SrCN2 (strontium cyanamide) [C2/m, #12] was studied in PET-OMAD-S (machine-learned potential), where its average linear thermal expansion coefficient at 300 K equals 11.16 10⁻⁶/K, its Grüneisen constant γ at 300 K equals 1.103, its C_P(T = 300 K) equals 71.44 J/(mol K) and its absolute entropy at 298.15 K equals 87.12 J/(mol K).
Within DFT-PBEsol, half-Heusler TiPtGe [F-43m] is found to have an average linear thermal expansion coefficient at 300 K of 6.973 10⁻⁶/K, a Grüneisen constant γ at 300 K of 1.586, a C_P(T = 300 K) of 69.93 J/(mol K) and an absolute entropy at 298.15 K of 90.96 J/(mol K).
Measurements on GaSb (F-43m) find a linear thermal expansion coefficient of 6.1 10⁻⁶/K (cubic, single crystal, 300 K), a Grüneisen parameter of 0.75 (high-temperature value, thermal expansion), a heat capacity of 11.6 cal/(mol K) (298 K, calorimetry) and a standard entropy of 76.1 J/(mol K) (298.15 K, evaluated compilation). zinc blende gallium antimonide (GaSb) [F-43m, #216] was studied in DFT-r2SCAN, where its average linear thermal expansion coefficient at 300 K equals 6.739 10⁻⁶/K, its Grüneisen constant γ at 300 K equals 0.803, its C_P(T = 300 K) equals 47.74 J/(mol K) and its absolute entropy at 298.15 K equals 75.40 J/(mol K).
YNbO4 [P2/c] was studied in PET-OMAD-S (machine-learned potential), where its average linear thermal expansion coefficient at 300 K equals 7.394 10⁻⁶/K, its Grüneisen constant γ at 300 K equals 1.272, its C_P(T = 300 K) equals 115.80 J/(mol K) and its absolute entropy at 298.15 K equals 111.00 J/(mol K).
Experimentally, CaO (Fm-3m) has a linear thermal expansion coefficient of 13.8 10⁻⁶/K (rock salt), a Grüneisen parameter of 1.27, a heat capacity of 42.8 J/(mol K) and a standard entropy of 38.1 J/(mol K) (lime, 298 K). rock salt calcium oxide (CaO) [Fm-3m, #225] was studied in DFT-PBEsol, where its average linear thermal expansion coefficient at 300 K equals 11.82 10⁻⁶/K, its Grüneisen constant γ at 300 K equals 1.599, its C_P(T = 300 K) equals 42.88 J/(mol K) and its absolute entropy at 298.15 K equals 40.20 J/(mol K).
Within PET-OMAD-S (machine-learned potential), chalcopyrite CuBSe2 is found to have an average linear thermal expansion coefficient at 300 K of 7.683 10⁻⁶/K, a Grüneisen constant γ at 300 K of 1.036, a C_P(T = 300 K) of 85.56 J/(mol K) and an absolute entropy at 298.15 K of 108.32 J/(mol K).
zinc-blende SiGe [F-43m] (at 4.5 GPa) was studied in DFT (LDA), where its average linear thermal expansion coefficient at 300 K equals 2.413 10⁻⁶/K, its Grüneisen constant γ at 300 K equals 0.433, its C_P(T = 300 K) equals 42.30 J/(mol K) and its absolute entropy at 298.15 K equals 49.80 J/(mol K).
Within DFT-PBEsol, Pt1 Ru1 [P4/mmm, #123] is found to have an average linear thermal expansion coefficient at 300 K of 7.686 10⁻⁶/K, a Grüneisen constant γ at 300 K of 2.544, a C_P(T = 300 K) of 50.26 J/(mol K) and an absolute entropy at 298.15 K of 69.12 J/(mol K).
Experiment gives CaF2 (Fm-3m) a linear thermal expansion coefficient of 19 10⁻⁶/K (293 K), a Grüneisen parameter of 1.825 (fluorite, 298 K, pulse ultrasonic), a heat capacity of 67.03 J/(mol K) and a standard entropy of 68.5 J/(mol K) (298 K). alpha-calcium fluoride (CaF2) was studied in DFT-r2SCAN, where its average linear thermal expansion coefficient at 300 K equals 16.15 10⁻⁶/K, its Grüneisen constant γ at 300 K equals 1.653, its C_P(T = 300 K) equals 66.54 J/(mol K) and its absolute entropy at 298.15 K equals 66.09 J/(mol K).
Measurements on GaN (P63mc) find a standard entropy of 36.4 J/(mol K) (at 298 K, by low-temperature heat-capacity calorimetry). Measurements on GaN (hexagonal, P63mc) find a linear thermal expansion coefficient of 5.59 10⁻⁶/K (used for in-plane mismatch). Measurements on GaN (wurtzite, P63mc) find a heat capacity of 35.3 J/(mol K) (300 K). GaN (gallium nitride) [Cmc21, #36] was studied in DFT-PBEsol, where its average linear thermal expansion coefficient at 300 K equals 3.732 10⁻⁶/K, its Grüneisen constant γ at 300 K equals 0.813, its C_P(T = 300 K) equals 35.64 J/(mol K) and its absolute entropy at 298.15 K equals 33.00 J/(mol K).
Within PET-OMAD-S (machine-learned potential), Ge1 O8 Si1 Zr2 [I-4, #82] is found to have an average linear thermal expansion coefficient at 300 K of 4.883 10⁻⁶/K, a Grüneisen constant γ at 300 K of 1.134, a C_P(T = 300 K) of 210.7 J/(mol K) and an absolute entropy at 298.15 K of 178.6 J/(mol K).
In the lab, CuGaSe2 (chalcopyrite, I-42d) shows a linear thermal expansion coefficient of 5 10⁻⁶/K (along c). Within DFT-r2SCAN, CuAu-ordered copper gallium diselenide (CuGaSe2) is found to have an average linear thermal expansion coefficient at 300 K of 8.843 10⁻⁶/K, a Grüneisen constant γ at 300 K of 1.048, a C_P(T = 300 K) of 95.28 J/(mol K) and an absolute entropy at 298.15 K of 144.08 J/(mol K).
C1 In2 N1 Sc6 [Fm-3m, #225] was studied in PET-OMAD-S (machine-learned potential), where its average linear thermal expansion coefficient at 300 K equals 7.595 10⁻⁶/K, its Grüneisen constant γ at 300 K equals 1.157, its C_P(T = 300 K) equals 219.3 J/(mol K) and its absolute entropy at 298.15 K equals 258.2 J/(mol K).
Ag2 Al1 In1 O4 [C2/m, #12] was studied in DFT-r2SCAN, where its average linear thermal expansion coefficient at 300 K equals 6.343 10⁻⁶/K, its Grüneisen constant γ at 300 K equals 1.057, its C_P(T = 300 K) equals 157.68 J/(mol K) and its absolute entropy at 298.15 K equals 179.92 J/(mol K).
Mn1 Ta1 [Pm-3m, #221] was studied in DFT-PBEsol, where its average linear thermal expansion coefficient at 300 K equals 5.682 10⁻⁶/K, its Grüneisen constant γ at 300 K equals 1.602, its C_P(T = 300 K) equals 46.70 J/(mol K) and its absolute entropy at 298.15 K equals 57.70 J/(mol K).
Experiment gives YPO4 (I41/amd) a linear thermal expansion coefficient of 6.2 10⁻⁶/K (zircon, 293 to 1273 K, dilatometer), a linear thermal expansion coefficient of 5.9 10⁻⁶/K (zircon, along c, 293 to 793 K, high-temperature XRD), a heat capacity of 99.24 J/(mol K) (298.15 K, experimental value quoted from Gavrichev et al. 2010) and a standard entropy of 93.84 J/(mol K) (298.15 K, experimental value quoted from Gavrichev et al. 2010). xenotime yttrium phosphate (YPO4) was studied in DFT-r2SCAN, where its average linear thermal expansion coefficient at 300 K equals 4.476 10⁻⁶/K, its CTE perpendicular to c at 300 K equals 4.308 10⁻⁶/K, its CTE ∥ c at 300 K equals 4.811 10⁻⁶/K, its Grüneisen constant γ at 300 K equals 0.857, its C_P(T = 300 K) equals 98.94 J/(mol K) and its absolute entropy at 298.15 K equals 90.84 J/(mol K).
N2 V1 W1 [P-62m, #189] was studied in DFT-r2SCAN, where its average linear thermal expansion coefficient at 300 K equals 4.821 10⁻⁶/K, its Grüneisen constant γ at 300 K equals 1.695, its C_P(T = 300 K) equals 74.16 J/(mol K) and its absolute entropy at 298.15 K equals 60.64 J/(mol K).
Within DFT-r2SCAN, rock salt yttrium arsenide (YAs) [Fm-3m, #225] is found to have an average linear thermal expansion coefficient at 300 K of 9.543 10⁻⁶/K, a Grüneisen constant γ at 300 K of 1.481, a C_P(T = 300 K) of 48.10 J/(mol K) and an absolute entropy at 298.15 K of 67.60 J/(mol K).
Experiment gives CsI (B2, Pm-3m) at ambient pressure a heat capacity of 52.6 J/(mol K) (298.15 K). Experiment gives CsI (Pm-3m) at ambient pressure a linear thermal expansion coefficient of 50 10⁻⁶/K (298 to 323 K), a Grüneisen parameter of 2 (298.15 K, thermodynamic) and a standard entropy of 123.1 J/(mol K) (298.15 K, evaluated compilation). CsCl-type CsI [Pm-3m] (at 2 GPa) was studied in PET-OMAD-S (machine-learned potential), where its average linear thermal expansion coefficient at 300 K equals 29.61 10⁻⁶/K, its Grüneisen constant γ at 300 K equals 1.925, its C_P(T = 300 K) equals 52.04 J/(mol K) and its absolute entropy at 298.15 K equals 113.42 J/(mol K).
Within PET-OMAD-S (machine-learned potential), Be1 Ge1 P2 [I-42d, #122] is found to have an average linear thermal expansion coefficient at 300 K of 4.151 10⁻⁶/K, a Grüneisen constant γ at 300 K of 0.561, a C_P(T = 300 K) of 79.28 J/(mol K) and an absolute entropy at 298.15 K of 81.64 J/(mol K).
Al1 F6 Ir1 [R-3, #148] was studied in DFT-r2SCAN, where its average linear thermal expansion coefficient at 300 K equals 12.73 10⁻⁶/K, its Grüneisen constant γ at 300 K equals 0.713, its C_P(T = 300 K) equals 154.40 J/(mol K) and its absolute entropy at 298.15 K equals 150.96 J/(mol K).
WP [P-6m2] was studied in DFT-r2SCAN, where its average linear thermal expansion coefficient at 300 K equals 5.175 10⁻⁶/K, its Grüneisen constant γ at 300 K equals 1.569, its C_P(T = 300 K) equals 43.50 J/(mol K) and its absolute entropy at 298.15 K equals 47.92 J/(mol K).
antiperovskite Sc3AlC was studied in DFT-r2SCAN, where its average linear thermal expansion coefficient at 300 K equals 7.252 10⁻⁶/K, its Grüneisen constant γ at 300 K equals 1.186, its C_P(T = 300 K) equals 107.70 J/(mol K) and its absolute entropy at 298.15 K equals 114.45 J/(mol K).
B1 Ga1 P2 [Cm, #8] was studied in DFT-r2SCAN, where its average linear thermal expansion coefficient at 300 K equals 4.196 10⁻⁶/K, its Grüneisen constant γ at 300 K equals 0.724, its C_P(T = 300 K) equals 76.16 J/(mol K) and its absolute entropy at 298.15 K equals 72.08 J/(mol K).